First-principles data

Formula & Space group & Case & Method & Remark & Result & experimental value \\
\hline
P-43m Cu3NbSe4(100) covered by I4_1/a BaWO4(001) & - & - & r²SCAN+rVV10 & - & minimum atom–atom distance between film and substrate 2.02 angstrom & - \\
L12 TaIr3 & Pm-3m & at 6 GPa & rMS-RPBEl & - & DOS within ~0.2 eV of EF 0.332 states/eV per atom; mean carrier speed at the Fermi energy 6.459 10⁵ m/s & - \\
NiSi2P3 & Cc & - & AM05 & - & volume 17.1 Å3/atom & - \\
(101) SrPd2Sb2 surface & P4/nmm & - & DFT-r2SCAN & - & E_vac − EF 3.27 eV & - \\
P-3m1 MgBr2(0001) on Immm K2PtS2(011) & - & - & r²SCAN+rVV10 with HSE06 band edges & - & band offset VBM(MgBr2) − VBM(K2PtS2) -4.22 eV; band offset CBM(MgBr2) − CBM(K2PtS2) -1.17 eV & - \\
LaCu2Al4Si & P4/nmm & - & DFT-r2SCAN & - & N(EF) 0.21 per eV per atom & - \\
quartz (SiO2) & P3_221 & F–B defect pair (F_O–B_Si) & DFT-HSE06 & B_Si–F_O(-2) has rearranged away from the named sites; shallow levels aren't counted & lowest stable charge state -2 e & - \\
BaAu2GeSe4 & C222_1 & - & DFT-r2SCAN & - & optical permittivity ε_opt 8.01 & - \\
BaMg9Au2 & I41/amd & - & DFT-r2SCAN & - & Bader volume averaged over Ba sites 31.5 Å3; Bader volume averaged over Mg sites 14.3 Å3; Bader volume averaged over Au sites 59.5 Å3 & - \\
Bi3SbS6 & P2_1/m & - & r²SCAN + spin-orbit coupling & The undoped crystal's own electrons and holes change the coefficient by 10 μV/K or more up to 10¹⁹ per cm³ at 900 K, and the second set's often at heavier doping and lower temperature too. Those values, of which some even have their sign reversed, hang on the gap, and on giving electrons and holes the same relaxation time. r2SCAN usually makes a gap too narrow. HSE06 gives these bands a gap of 1.19 eV & σ/τ (undoped, 600 K) 0.0014 ×10¹⁸ per Ω m s; σ/τ (undoped, 900 K) 0.041 ×10¹⁸ per Ω m s & - \\
K2NdTmS4 & P2/m & - & r²SCAN+rVV10 & 4f levels left out & E_hull 11 meV atom⁻¹; mass density 4.14 g cm⁻³ & - \\
β-TaON & P2_1/c & - & DFT-r2SCAN & - & orientation-averaged linear CTE (100 K) 1.6 ppm/°C; orientation-averaged linear CTE (200 K) 3.2 ppm/°C; orientation-averaged linear CTE (300 K) 4.3 ppm/°C; orientation-averaged linear CTE (400 K) 5.0 ppm/°C; orientation-averaged linear CTE (500 K) 5.3 ppm/°C; orientation-averaged linear CTE (700 K) 5.7 ppm/°C & - \\
CoIrO4 & Cmmm & - & r²SCAN+U & - & abs(m_spin) on Co (SOC) 2.47 μB; abs(m_spin) on Ir (SOC) 0.30 μB; net spin moment with SOC 2.06 μB per formula unit & - \\
ordered PbGe0.25Sn0.75 & Amm2 & under biaxial strain of -0.8% in the (010) plane & DFT-r2SCAN & - & lowest zone-center optical phonon frequency (negative if imaginary) 14.15 1/cm & - \\
LaMgZn2Si2 & P-3m1 & - & DFT-r2SCAN & - & average net Bader charge per La atom 1.43 e; average net Bader charge per Mg atom 1.59 e; average net Bader charge per Zn atom -0.26 e; average net Bader charge per Si atom -1.25 e & - \\
MgIrGa & I4mm & - & DFT-r2SCAN & - & volume 15.1 Å3/atom & - \\
CrSiTe3 & R-3 & +1.6% [1-100] uniaxial strain & r²SCAN+D3(BJ) & - & lattice parameter along the a axis 6.873 angstrom; unit cell dimension c 20.68 angstrom; mass density 5.504 g cm⁻³; average nearest-neighbor distance 2.523 angstrom; shortest bond length from Si to its first coordination sphere 2.269 angstrom; d_max from Si to its first coordination shell 2.526 angstrom & unstrained CrSiTe3 (hexagonal, R-3): density = 5.621 g/cm³ (calculated from X-ray cell); unstrained CrSiTe3 (rhombohedral layered, R-3): a = 6.76, c = 20.67 Å (hexagonal setting, X-ray diffraction) \\
ScBi3Ru2O9 & C2/m & - & DFT-PBEsol & - & DOS within ~0.4 eV of EF 0.441 states/eV per atom; DOS spin polarization near EF -29.82 %; largest local magnetic moment (spin contribution) 0.623 μB & - \\
LiZnAcF6 & P312 & - & DFT-r2SCAN & - & VB1–VB2 splitting 0.00 eV & - \\
orthorhombic perovskite YGaO3 & - & - & r²SCAN shifted to the HSE06 gap & - & direct optical absorption onset E_onset at 1 μm⁻¹ 5.87 eV; computed absorption onset energy minus bandgap 0.05 eV; direct optical absorption onset E_onset at 10 μm⁻¹ 6.41 eV; direct absorption coefficient at 589 nm 0.00 per μm; limiting efficiency of a 0.5-micrometre-thick solar cell based on the direct absorption spectrum 0.0 % & - \\
BaMn2As2 & I4/mmm & - & DFT-r2SCAN & - & Ba phonon band center 71 1/cm; Mn phonon band center 172 1/cm; As phonon band center 150 1/cm & - \\
Co5Al4Pb & P4/mmm & - & PET-OMat-S (machine-learned potential) & without LO-TO splitting & top zone-centre optical mode 391 1/cm & - \\
Na3AgHf2Se6 & C2/m & - & r²SCAN shifted to the HSE06 gap & - & computed absorption onset energy minus bandgap 0.30 eV; direct optical absorption onset E_onset at 10 μm⁻¹ 2.49 eV; direct absorption coefficient at 589 nm 0.0064 per μm; limiting efficiency of a 0.5-micrometre-thick solar cell based on the direct absorption spectrum 13.9 % & - \\
ReB & I4_1/amd & - & DFT-HSE06 & - & computed bandgap energy 0.00 eV & - \\
CrVW2O8 & Cmmm & - & r²SCAN+U & - & average on-site plus induced spin moment μs per Cr 3 μB; average on-site plus induced spin moment μs per V 2 μB; average on-site plus induced spin moment μs per W 1 μB & - \\
VSe2 & P6_3/mmc & - & r²SCAN+rVV10 & - & N(EF) 0.22 per eV per atom & - \\
SrZrRh2 & P4/mmm & - & DFT-r2SCAN & - & magnitude of CQ(Zr) 5.52 MHz; highest pure quadrupole resonance frequency of zirconium 1.66 MHz; electric field gradient Vzz at Rh -0.64 ×10²¹ V/m²; electric field gradient asymmetry η at the rhodium nucleus 0.00 & - \\
(110) YbPb surface & P4/mmm & film thickness 5.0 Å & HISS & doubtful & DOS within ~0.2 eV of EF 0.372 states/eV per atom & - \\
NdMn2Si2 & I4/mmm & - & DFT-r2SCAN & - & K0 91 GPa & - \\
HfNi4S4 & I-42m & under biaxial strain of +1% in the (110) plane & BLYP & - & computed bandgap energy 0.00 eV & - \\
HfGeO4 & I4_1/a & - & PET-OMat-S+D3(BJ) (machine-learned potential) & - & Tr(κL)/3 at 300 K 10.54 W/mK; lattice contribution to the thermal conductivity normal to the c axis at 300 K 11.88 W/mK; c-axis κ_lat at 300 K 7.838 W/mK; isotopically pure lattice thermal conductivity κ_pure at 300 K, averaged over x, y and z 10.64 W/mK & - \\
CaAu6Zn & P4/mmm & - & DFT-r2SCAN & - & Au 5d orbital occupancy per atom 9.8; occupied Au 5d band center relative to the Fermi level -4.61 eV; Zn 3d orbital occupancy per atom 10; occupied Zn 3d band center relative to the Fermi level -7.71 eV & - \\